Co3PtAl4 [R3, No. 146] by PET-OMat-S (machine-learned potential) -> bulk modulus K 162 GPa
beryllium [P63/mmc, No. 194] by BLYP -> bulk modulus K 121 GPa [lab value: bulk modulus = 109.9 GPa (hexagonal close-packed (alpha), 300 K, synchrotron x-ray diffraction in diamond anvil cell)]
K3VO(CO3)(O2)2 [Cm, No. 8] by DFT (r2SCAN) -> bulk modulus K 32 GPa
chalcopyrite silver gallium diselenide by DFT (r2SCAN) -> bulk modulus K 58 GPa [lab value: bulk modulus = 59.8 GPa (chalcopyrite)]
Nb3Ag [Pm-3n, No. 223] by optB88-vdW -> bulk modulus K 169 GPa
Si2C2H3Cl5 [P-1, No. 2] by DFT (r2SCAN) -> bulk modulus K 5 GPa
MnRuNiGa [F-43m, No. 216] by DFT (PBEsol) -> bulk modulus K 210 GPa
TaB [Cmcm] by DFT (PBEsol) -> bulk modulus K 303 GPa [lab value: bulk modulus = 302 GPa (compression measurement)]
Zr2ZnAs [Amm2, No. 38] by DFT (r2SCAN) -> bulk modulus K 129 GPa
KNa2GaO3 [Pnma, No. 62] by DFT (r2SCAN) -> bulk modulus K 63 GPa
InB5AsSb5 [P3m1, No. 156] by SevenNet-l3i5 (machine-learned potential) -> bulk modulus K 62 GPa
CaMgZnWO6 [R3, No. 146] by PET-OMAD-S (machine-learned potential) -> bulk modulus K 137 GPa
ScPtZn2 [P4/mmm] by DFT (r2SCAN) -> bulk modulus K 121 GPa
indium tantalate [Cmcm, No. 63] by DFT (PBEsol) -> bulk modulus K 71 GPa [lab value: InTaO4 (P2/c): bulk modulus = 179 GPa (powder, X-ray diffraction under pressure)]
Y2ScO3N [R3m, No. 160] by DFT (r2SCAN) -> bulk modulus K 146 GPa
BeInAlSe4 [I-4] by DFT (PBEsol) -> bulk modulus K 45 GPa